formula	symmetry	case	lab value	functional	remark	result
Al1 Bi1 O6 Sc2	R3	-	-	SevenNet-l3i5 (machine-learned potential)	-	lowest optical phonon at the zone centre (negative if imaginary) 127.0 cm⁻¹
K3 O10 Sc3 Zr2	Ama2	-	-	r2SCAN+rVV10	-	volume 15.4 Å³/atom
F3 N3 O2 Ti4	P1	-	-	r2SCAN+D4	-	density 4.46 g/cm³; energy above competing phases 41 meV/atom
NaNCO	R3m	+1.2% biaxial strain in the (0001) plane	unstrained NaNCO (R3m): volume = 13.93 Å³/atom (diffraction)	r²SCAN	-	volume 14.1 Å³/atom
Cu2 La1 Si2(103) surface	I4/mmm	-	-	RPBE	on (103), nearest to Si	barrier to splitting gaseous N2 in RPBE 1.47 eV; barrier to splitting adsorbed N2 in RPBE 1.60 eV; transition-state energy for splitting N2 in RPBE 1.47 eV; energy of N2's fragments side by side in RPBE -0.15 eV
NiTi2S4	C2/m	-	-	GGA-PBE	-	shear modulus 54 GPa; Young's modulus 135 GPa
ThRuBe	P-6m2	-	-	GGA-PBEsol	-	phonon-limited resistivity at 300 K along the best direction 111.57 μΩ cm; ratio of the highest to the lowest resistivity by direction 1.28; resistivity at 300 K of a square wire 8 nm wide 153.4 μΩ cm
nitrogen-doped CuGaS<sub>2</sub> with a dopant concentration of 10^18.5 cm⁻³, annealed at 375 °C after growth at 950 °C, an anion share of 1, a copper share of 1 and a hydrogen partial pressure of 10^−1.5 bar	-	-	-	VASP (PBEsol)	hydrogen from H2 or its compound with the anion, whichever gives it the lower chemical potential	log10 of the holes per cm³ 20.87; log10 of the compensating charge per cm³ 18.5
Co2 Na3 O5	P-1	-	-	r2SCAN+U	-	largest atomic moment 0.78 μB; magnetisation 0.00 T; lead of parallel spins over the best other order -1.3 meV per magnetic atom
3C-SiC	F-43m	+0.8% uniaxial strain along [110]	unstrained SiC (3C, F-43m): hole mass = 0.45 m_e	rSCAN	-	hole mass (harmonic mean over directions) 0.478 m_e; energy relative to the unstrained cell 0.984 meV/atom; uniaxial stress, positive in tension 3.879 GPa
Pb4SSeTe2	Pmm2	-	-	LDA (VWN)	-	calculated smallest direct gap 0.346 eV
B2O3	P32	-	B2O3 (amorphous): static permittivity = 3.2 (trace sodium oxide impurity)	GGA-PBEsol	-	static permittivity 6.5
Ac1 Se2 Tl1	I4<sub>1</sub>/amd	-	-	HSE	-	calculated band gap 1.84 eV
La3 O1 Tl1	Pm-3m	-	-	r2SCAN+rVV10	-	net moment 0.00 μB/atom
CoSb2O6	P42/mnm	-	volume = 11.14 Å³/atom (diffraction)	r²SCAN	-	volume 11.3 Å³/atom
N1 Nb1 S1	P2<sub>1</sub>/m	-	-	r2SCAN+rVV10	-	lowest optical vibration at Γ 50 cm⁻¹; highest vibration at Γ, with the longitudinal shift 729 cm⁻¹; mean frequency of the polar vibrations 156 cm⁻¹
O7 Pb2 Sr3	Cmc2<sub>1</sub>	-	-	r²SCAN	-	density 6.99 g/cm³; energy above competing phases 18 meV/atom; cohesive energy 4.69 eV/atom
face-centered cubic Rh	-	-	band gap = 0 eV (a metal, no gap)	PBEsol+SOC	-	calculated band gap 0.00 eV
Cr1 O4 Rb2	Pnma	-	-	r²SCAN	-	electronic permittivity by r2SCAN 2.75
zincblende GaP	F-43m	-	shear modulus = 58 GPa (zincblende, isotropic polycrystal average), Young's modulus = 140 GPa, C11 = 140 GPa, C12 = 62 GPa, C44 = 70.5 GPa (cubic, single crystal)	GGA-PBEsol	-	shear modulus (Hill average) 53.54 GPa; Young's modulus (Hill average) 132.8 GPa; elastic constant C11 135.4 GPa; elastic constant C12 60.42 GPa; elastic constant C44 67.95 GPa
C1 Cl1 F7	Cm	-	-	rev-vdW-DF2	-	energy of formation -1.36 eV/atom
TlCuHfSe3	Cmcm	-	-	HSE	-	calculated band gap 1.25 eV
ordered InTe<sub>0.5</sub>S<sub>0.5</sub>	R3m	-	-	HSE	-	calculated band gap 1.15 eV
Bi1 Ce2 Ga1 In4	I4/mmm	-	-	r²SCAN	-	density 8.11 g/cm³; cohesive energy 3.36 eV/atom; states at Fermi level 0.705 per eV per atom